Calculations on Ti4ON3 (Pm-3m, no. 221) with r2SCAN yield a resistivity ρ at 300 K of 28.0 uOhm cm.

Calculations on Mo2V4Ti3 (C2/m, no. 12) with r2SCAN yield a theoretical band gap of 0.00 eV.

With HSE06, we obtain for Mg on C's site in C (Fd-3m) (remark: shallow levels aren't counted) an upper limit of the stable charge-state range of 1 e and a lowest charge at which the defect is stable of -2 e.

Calculations on Sn2PtY2 (C2/m, no. 12) with HSE06 yield a theoretical band gap of 0.00 eV.

Calculations on a (1-10)-oriented Ag2AsPSe4 surface (P1, no. 1) (Ag-terminated, with Se beneath) with r²SCAN+rVV10 yield a mean surface excess energy per unit area of 0.48 J/m2, an offset of the empty surface band minimum below the bulk CBM of 0.29 eV and a mean tensile surface stress τ (in-plane average) of 0.5 N/m.

With r2SCAN, we obtain for Si (001) contacted by Ta3Sn an interfacial energy γ of 0.76 J/m2.

With r2SCAN, we obtain for Pd9Hf2Mg (P4/mmm, no. 123) a mean atoms-in-molecules (AIM) basin volume for Mg of 5.6 Å^3, a mean atoms-in-molecules (AIM) basin volume for Hf of 12.3 Å^3 and a mean atoms-in-molecules (AIM) basin volume for Pd of 17.5 Å^3.

Calculations on GaAlAg4B2S8 (C2, no. 5) with PBEsol (remark: doubtful: it relaxed to a cell whose proportions differ from the given one's by over 8%) yield a hole effective mass (harmonic mean over directions) of 0.817 m_0 and an alloy formation enthalpy from the I-4 parent compounds Ag2GaBS4 and Ag2AlBS4 of -0.071 meV/atom.

Calculations on BaMg2P2O8 (P-3, no. 147) with r2SCAN yield an energy offset between the first and second valence bands of 0.00 eV.

With r2SCAN, we obtain for IrSr2Ge (Amm2, no. 38) an Ir 5d orbital occupancy per atom of 8.5, an occupied Ir 5d band center relative to the Fermi level of -2.19 eV, a Ge 4s orbital occupancy per atom of 1.6, an occupied Ge 4s band center relative to the Fermi level of -8.75 eV, a Ge 4p orbital occupancy per atom of 3.5 and an occupied Ge 4p band center relative to the Fermi level of -2.65 eV.

Calculations on Nb on Mo's site in RbNdMo2O8 (Pbcn) with r²SCAN with HSE06 band edges yield a zero-phonon line (ZPL) for electron capture at q = 0 of 3.67 eV.

Calculations on Ga3Br5 (C2/m, no. 12) with r²SCAN+rVV10 yield a ΔHf of -0.71 eV/atom.

With r2SCAN, we obtain for anti-ReO3 Cu3N a shear modulus μ of 41.3 GPa, an E-modulus of 112 GPa, a Poisson ratio of 0.36, a ρ_calc of 6.26 g cm⁻³, a modulus of hydrostatic compression of 129 GPa and an AU of 4.2. As measured, it has a density of 5.84 g/cm³ (D0_9) and a bulk modulus of 114 GPa (powder, synchrotron X-ray diffraction in a diamond anvil cell).

Calculations on Zn2Cu4Ba3 (C2/m, no. 12) with r2SCAN yield a L* value of 81, a color coordinate a* of -1, a CIE 1976 b* coordinate of 5 and a C* of 5.

Calculations on VKCl3 (P6_3/mmc, no. 194) with r²SCAN+U+rVV10 shifted to the HSE06 gap yield a no(589 nm) of 1.75 and a refractive index n in the crystallographic c direction at λ = 589 nm of 1.82.

Calculations on VRbN2 (Fd-3m, no. 227) with PBEsol (remark: doubtful) yield a static dielectric constant ε0 of 65.7.

With LDA, we obtain for RhAlF6 (R-3, no. 148) (remark: doubtful) a hole effective mass (harmonic mean over directions) of 6.434 m_0.

With r2SCAN, we obtain for RuScP (P-62m, no. 189) a vibrational free energy at 50 K of 44 meV/atom, a vibrational free energy at 100 K of 41 meV/atom, a vibrational free energy at 200 K of 29 meV/atom, a vibrational free energy at 298 K of 6 meV/atom, a vibrational free energy at 600 K of -103 meV/atom and a vibrational free energy at 1000 K of -306 meV/atom.

With r²SCAN+U, we obtain for NiV3P4O16 (Pm, no. 6) a single-crystal elastic constant C44 of 63.3 GPa, a single-crystal elastic constant C55 of 47.0 GPa, a single-crystal elastic constant C66 of 40.7 GPa, a single-crystal elastic constant C15 of -2.3 GPa, a single-crystal elastic constant C25 of -1.9 GPa and a single-crystal elastic constant C35 of 2.1 GPa.

With MS-PBEl, we obtain for the neutral V_{Pt} defect in Pd5PtZr2 (Pbam, no. 55) (32-atom cell) an electronic DOS in a window of about ±0.4 eV centered on the Fermi energy of 0.434 states/eV per atom.

With HSE06, we obtain for the neutral V_{Ge} defect (site 6 of 7) in Ge7Si4C (Cm, no. 8) (36-atom cell, from the pure elements) (remark: doubtful: it includes the strain energy of another functional's geometry) an E_form of 3.63 eV.

With PBEsol, we obtain for Al3ZnMg2Sb3Te3 (Cm, no. 8) an average distance between Zn and its 4 nearest neighbours of 2.646 Å and an average distance between Mg and its 4 nearest neighbours of 2.778 Å.

With r²SCAN+rVV10, we obtain for amorphous zinc germanium tungsten oxide (Zn0.51Ge0.3W0.19O1.68) (remark: a learned potential made the glass) an amorphous limit of thermal conductivity (Cahill–Pohl) at 300 K of 0.79 W/(m K), a Cahill–Pohl κ_min(T → ∞) of 0.86 W/(m K), a P-wave velocity VP of 4.13 km s⁻¹ and a transverse sound velocity vt of 2.18 km s⁻¹.

With r²SCAN+rVV10, we obtain for rhombohedral NiTiO3 (0001) covered by 3C-Ag (111) (remark: this method failed a lab check: work of separation) a W_sep of 1.12 J/m2.